Calculated properties

MgNiVO(PO4)2 (space group Pnma) by r²SCAN+U -> separation of the two highest valence bands in the VBM spin channel 0.00 eV
BaAu3In (space group I4mm, #107) by PBEsol -> formation enthalpy -0.48 eV per atom
Ba2Au4In2Ga (space group I4/mmm) by r²SCAN -> volume-specific absorption cross-section σ_abs/V of a small sphere in H₂O (400–700 nm) 26 μm²/μm³, volume-specific absorption cross-section σ_abs/V of a small sphere in H₂O (700–1350 nm) 4.9 μm²/μm³
HfTiNb2Se8 (space group C2/m, #12) by rev-vdW-DF2 -> theoretical band gap 0.00 eV
LaZn3Ga2 (space group C2/m, #12) by r²SCAN -> imaginary dielectric function ε2 (interband only) at 3 eV 19, imaginary dielectric function ε2 (interband only) at 5 eV 7.4
WO(SO4)2 (space group P21/c) by r²SCAN+rVV10 -> average volume per atom 13.4 Å³/atom [experiment: volume 13.77 Å³/atom (153 K, diffraction)]
Pb/SiGe (110) by r²SCAN with HSE06 band edges -> Schottky barrier height for electrons 0.85 eV, Schottky barrier height for holes 0.18 eV
Hf5BSb3 (space group P6_3/mcm, #193) by r²SCAN -> G 80 GPa, Young's modulus of elasticity 200 GPa
Ge4Si3C (space group Pm, #6), -3.6% (100) biaxial strain, out-of-plane dimension fixed by SG4 -> theoretical band gap 0.00 eV
C7H14Cl2N4O2Zn (space group P-1, #2) by r²SCAN+rVV10 -> occupation n_2p per N atom 3.8, N 2p-band center vs. VBM (occupied states) -4.92 eV, occupation n_1s per H atom 0.6, H 1s-band center vs. VBM (occupied states) -5.78 eV, occupation n_3p per Cl atom 5.7, Cl 3p-band center vs. VBM (occupied states) -1.69 eV
HCl (space group Pnma, #62), pressurized to 1.5 GPa by LDA -> average volume per atom 13.9 Å³/atom [experiment: HCl (Cmc21) at ambient pressure: volume 19.77 Å³/atom (diffraction)]
CoPt2Te6 (space group P-31m) by r²SCAN+rVV10 -> Co 3d PDOS at EF (states/eV/Co atom) 0.19, Pt 5d PDOS at EF (states/eV/Pt atom) 0.080, Te 5s PDOS at EF (states/eV/Te atom) 0.009, Te 5p PDOS at EF (states/eV/Te atom) 0.20
amorphous Al2O3, Si on Al's site, mean over sites by HSE06 (remark: this method missed its lab check; a learned potential made the glass; only 1 of 6 sites gave a value) -> vertical level position in the gap measured from EV, charge change 0 to -1 6.24 eV, vertical transition level (0 → -1), depth below the conduction band minimum -0.69 eV
CuV2O6 (space group P-1) by r²SCAN -> V quadrupolar coupling magnitude 2.60 MHz, highest NQR transition frequency for V 0.537 MHz
Ba2AcUO6 (space group P2_1/c, #14) by r²SCAN+U -> principal component of the electric field gradient at the barium site -9.21 ×10²¹ V/m², electric field gradient asymmetry η at the barium nucleus 0.16, Ba quadrupolar coupling magnitude 52.5 MHz, highest NQR transition frequency for Ba 26.4 MHz, principal component of the electric field gradient at the actinium site 10.9 ×10²¹ V/m², electric field gradient asymmetry η at the actinium nucleus 0.15
MgCo2SbO6 (space group R3) by r²SCAN+U -> specific heat at constant volume at 298 K 0.504 kJ/(kg K)
C9H6Cl4N4O2 (space group P-1) by r²SCAN+rVV10 shifted to the HSE06 gap -> n∞ 1.91, ε∞ 3.65, real refractive index (589 nm) 1.67, long-wavelength birefringence 0.548, Δn(589 nm) 0.607, photon energy at which the direct absorption coefficient reaches 1 μm⁻¹ 1.90 eV
WRu3 (space group P-6m2, #187) by r²SCAN -> ωp 6.98 eV, rms Fermi velocity ⟨v_F²⟩^(1/2) 5.13 ×10⁵ m/s, ρ0 × λ 5.67 ×10⁻¹⁶ Ω m², minimum plasma energy ħω_p 6.43 eV, ωp,max 7.24 eV, ρ × λ (best axis) 5.34 ×10⁻¹⁶ Ω m²
La4AsS3 (space group I4/mmm, #139) by r²SCAN -> plasma energy (minimum over polarisation directions) 4.75 eV, ratio of the second-largest to the largest principal plasma energy 1, flat-surface absorptance averaged over the solar spectrum 49 %, visible light transmittance of a film 200 nm thick 4 %, Q_LSP (−ε′/ε″) at 555 nm 0.00, reflectance at 555 nm 15 %
Ni2B (space group I4/mcm, #140), uniaxial strain ∥ [001]: +2.4% by HSE06 -> average volume per atom 8.6 Å³/atom [experiment: unstrained Ni2B (I4/mcm): volume 8.82 Å³/atom (diffraction)]
Cs3PdF6 (space group P4/mnc, #128) by r²SCAN -> net magnetization 0.00 Bohr magnetons per atom
Ag6SeF12 (space group R-3, #148) by r²SCAN -> magnetic moment at the Ag site 0.21 μ_B
BiCuNpO6 (space group P-31c, #163) by r²SCAN -> hole effective mass in the ab plane 1.7 m_0, mh* (∥ c) 1.1 m_0
GaVO4 (space group Pnc2, #30) by r²SCAN -> B/G ratio 2.81, longitudinal sound velocity 7.49 km s⁻¹, transverse sound velocity 3.68 km s⁻¹, average sound velocity 4.13 km s⁻¹, ΘD 576 K, minimum lattice thermal conductivity κ_min 1.8 W/m-K
Cu8SnGe (space group P422), +1% uniaxial strain along [110] by r²SCAN -> mean lateral strain ε_lat -0.325 %
YBi5 (space group Cmmm) by r²SCAN+rVV10 -> reflectance at 450 nm 68 %, reflectance at 550 nm 72 %, reflectance at 633 nm 74 %, reflectance at 650 nm 73 %
Cs2KCa2Cl7 (space group I4/mmm, #139) by r²SCAN+rVV10 -> valence-band separation Ev1 − Ev2 0.00 eV
CoTi2Te4 (space group C2/m, #12) by optB88-vdW (remark: doubtful: it includes the strain energy of another functional's geometry) -> formation enthalpy -0.51 eV per atom
beta-Ag2HgI4 by r²SCAN -> theoretical widest DOS gap near the Fermi level EF 1.591 eV, theoretical electronic gap between occupied and empty levels 1.591 eV [experiment: Ag2HgI4 (I-4): band gap 2.45 eV (nanostructure, diffuse reflectance)]
HoPdAl (space group Pnma, #62) by r²SCAN -> reflectance at 450 nm 55 %, reflectance at 550 nm 59 %, reflectance at 633 nm 59 %, reflectance at 650 nm 60 %
Ca2CoPdO5 (space group Cmc2_1, #36) by r²SCAN -> Curie–Weiss θ -139 K
Zr2S3 (space group C2/m) by r²SCAN+rVV10 -> bulk modulus B 88 GPa